DFT results

PBEsol predicts that orthorhombic Ni₄Nb₂O₉ (No. 60) has a shear modulus of 66 GPa and a Young's modulus of 178 GPa.

Boltzmann equation in r2SCAN gives Ca3Bi2Ge3O12 (Ia-3d) a share of the lattice thermal conductivity that is tunnelling between modes at 300 K by the Boltzmann equation in r2SCAN of 52.72 %, a ratio of the best direction's lattice thermal conductivity to the worst's at 300 K by the Boltzmann equation in r2SCAN of 1.00, a lattice thermal conductivity in its worst direction at 300 K by the Boltzmann equation in r2SCAN of 1.59 W/(m K), a mean width of the phonons, as a share of their frequency, in r2SCAN at 300 K of 4.6 % and a mean lattice thermal conductivity at 300 K by the Boltzmann equation in r2SCAN of 1.59 W/(m K).

r2SCAN predicts that the (100) orthorhombic Gd₇AlTaV₇O₃₂ surface (No. 42) has a surface energy of 0.60 J/m².

r2SCAN gives LaMg4Ir (Pmma) an electrons per atom (filled shells, La 5d) of 2.7, a band centre from the Fermi level (filled shells, La 5d) of -1.66 eV, an electrons per atom (filled shells, La 4f) of 0.2, a band centre from the Fermi level (filled shells, La 4f) of -1.63 eV, an electrons per atom (filled shells, Ir 5d) of 8.6 and a band centre from the Fermi level (filled shells, Ir 5d) of -2.51 eV.

the study of a defect (r2SCAN+rVV10, along one configuration coordinate) predicts that Ag on Zn's site in MgZnSn2As4 (I-4) has a width of the defect's emission band at half its height, at 300 K of 0.14 eV.

r2SCAN predicts that monoclinic CaAu₃Ga₂ (No. 12) has an electrons per atom (filled shells, Au 5d) of 9.6, a band centre from the Fermi level (filled shells, Au 5d) of -4.96 eV, an electrons per atom (filled shells, Ga 4s) of 1.4, a band centre from the Fermi level (filled shells, Ga 4s) of -6.58 eV, an electrons per atom (filled shells, Ga 4p) of 2.6 and a band centre from the Fermi level (filled shells, Ga 4p) of -3.32 eV.

r2SCAN predicts that TlTi3Te6 (P-3m1) has a magnetic moment of 0.00 μB per atom.

PBE0 gives the complex formed by hydrogen in an interstitial position and a zirconium monovacancy (Hᵢ–V_Zr) in hafnium zirconate (No. 7) (ordered alloy phase) a transition level above valence band (-1/-3) of 2.06 eV.

r2SCAN gives tetragonal MnPt₁₅Cu₄ (No. 123) a nearest neighbours (Pt–Cu) of 2.73 Å, a nearest neighbours (Pt–Pt) of 2.73 Å and a nearest neighbours (Mn–Pt) of 2.74 Å.

r2SCAN gives tetragonal Ni₆PdPt (No. 123) a sizes of spin moments (with spin-orbit coupling, Ni) of 0.91 μB, a sizes of spin moments (with spin-orbit coupling, Pd) of 0.30 μB, a sizes of spin moments (with spin-orbit coupling, Pt) of 0.39 μB and a net spin moment (with spin-orbit coupling) of 5.66 μB per formula unit.

r2SCAN predicts that Ti₂GaN MAX phase has a mean linear thermal expansion at 300 K in the full quasi-harmonic approximation by r2SCAN of 8.3 10⁻⁶/K and a share of the positive part of the expansion at 300 K that modes with a negative Grüneisen parameter cancel, by r2SCAN of 0.00 %.

r2SCAN gives parawollastonite (monocalcium silicate) (No. 14) a gap slope with pressure of 37.2 meV/GPa, a calculated gap slope with log volume of -3.80 eV, a calculated least direct gap slope with log volume of -4.17 eV and a hydrostatic bulk modulus of 102 GPa. When CaSiO3 (perovskite, Pm-3m) is measured, the bulk modulus is 232 GPa (X-ray diffraction compression).

r2SCAN with HSE06 band edges predicts that a terbium monovacancy (VTb) in cubic TbPtSb (No. 216) (defect formation energy minimized over growth conditions) has a formation energy with Fermi level in mid gap of 1.30 eV.

r2SCAN gives rhombohedral InNbF₆ (No. 148) an energy above hull of 24 meV/atom, a cohesive energy of 4.77 eV/atom and a density of 3.53 g/cm³.

r2SCAN+rVV10 gives tetragonal vanadyl molybdate (No. 85) a volume of 12.7 Å³ per atom. Measurements on VMoO5 (P4/n) find a volume of 13.30 Å³/atom (diffraction).

r2SCAN predicts that the 119Sn Mössbauer spectrum of Sr4InSn3 (Pmm2) has a mean isomer shift against CaSnO3 or SnO2 of 1.96 mm/s.

r2SCAN+rVV10 predicts that Cs3Re3S4I4 (Fm-3m) has a bulk over shear modulus of 1.57, a longitudinal sound speed of 2.07 km/s, a transverse sound speed of 1.22 km/s, a mean sound speed of 1.35 km/s, a Debye temperature of 123 K and a minimum lattice thermal conductivity of 0.23 W/(m K).

r2SCAN predicts that X2 phase yttrium oxyorthosilicate has a field gradient Vzz (Si) of 1.32 ×10²¹ V/m² and a field gradient's asymmetry (Si) of 0.97.

PBEsol+SOC gives trigonal Nb₃CrAl₂Si₂ (No. 156) a density of states within about 0.2 eV of the Fermi level of 0.639 states/eV per atom.

r2SCAN+rVV10 gives V2O3(SeO3)2 (P21/c) a volume of 13.0 Å³ per atom. When it is measured, the volume is 13.23 Å³/atom (293 K, diffraction).

r2SCAN predicts that henmilite (Ca₂Cu[B(OH)₄]₂(OH)₄) (No. 2) has a magnetic moment of 0.00 μB per atom.

MACE-MPA-0 (machine-learned potential) predicts that orthorhombic Pd₂Sn (No. 36) (remark: without LO-TO splitting) has a highest zone-center phonon of 186 cm⁻¹.

r2SCAN+U predicts that orthorhombic iron(III) oxychloride (No. 59) has a shear modulus of 21 GPa and a Young's modulus of 51 GPa.

r2SCAN+rVV10 with HSE06 band edges gives YCo₅(112̄1) on top of AlTaO₄(010) (remark: this method failed a lab check: a barrier's change between two metals on one substrate) an electron barrier of 0.941 eV and a hole barrier of 4.04 eV.

r2SCAN predicts that tetragonal K₂PtNpO₆ (No. 139) has a sizes of spin moments (with spin-orbit coupling, Pt) of 0.32 μB, a sizes of spin moments (with spin-orbit coupling, Np) of 0.26 μB, a sizes of spin moments (with spin-orbit coupling, O) of 0.10 μB and a net spin moment (with spin-orbit coupling) of 0.69 μB per formula unit.

r2SCAN gives BaCaMgAu2 (I-4m2) (remark: metallic, and in good metals electrons carry most of the heat) an electronic thermal conductivity by Wiedemann Franz at 300 K of 20 W/(m K), a bulk over shear modulus of 3.22, a longitudinal sound speed of 2.92 km/s, a transverse sound speed of 1.37 km/s, a mean sound speed of 1.54 km/s, a Debye temperature of 151 K and a minimum lattice thermal conductivity of 0.34 W/(m K).

r2SCAN+rVV10 predicts that the TiN(001)/Si-terminated W₅Si₃(110) interface has a work of separation of 1.42 J/m², a work of adhesion (at most twice the metal's surface energy) of 1.42 J/m², a contact angle of 102 degrees and a spacing of 2.10 Å.

r2SCAN gives CaMgCuGe2 (I-4m2) a unscreened plasma energy of free electrons of 4.52 eV, a least unscreened plasma energy over polarisations of 3.95 eV, a lowest plasmon of 14.14 eV, a sunlight absorbed by an opaque piece of 51 %, a daylight through a 10 nm film of 29 % and a width of hyperbolic range of 0.25 eV.

r2SCAN predicts that monoclinic Cd₂MnSe₃ (No. 9) has a Neel temperature of 32 K, a mean field temperature of 140 K and a Curie Weiss temperature of -155 K.

r2SCAN+rVV10 predicts that mitrofanovite Pt₃Te₄ has a magnetic moment of 0.00 μB per atom.

r2SCAN shifted to the HSE06 gap gives orthorhombic Ag₅(PO₄)F₂ (No. 38) a refractive index at 589 nm (along a) of 2.02, a refractive index at 589 nm (along b) of 2.04 and a refractive index at 589 nm (along c) of 2.06.

r2SCAN+rVV10 predicts that orthorhombic Y₆ZnTe₂ (No. 62) has a volume of 28.4 Å³ per atom.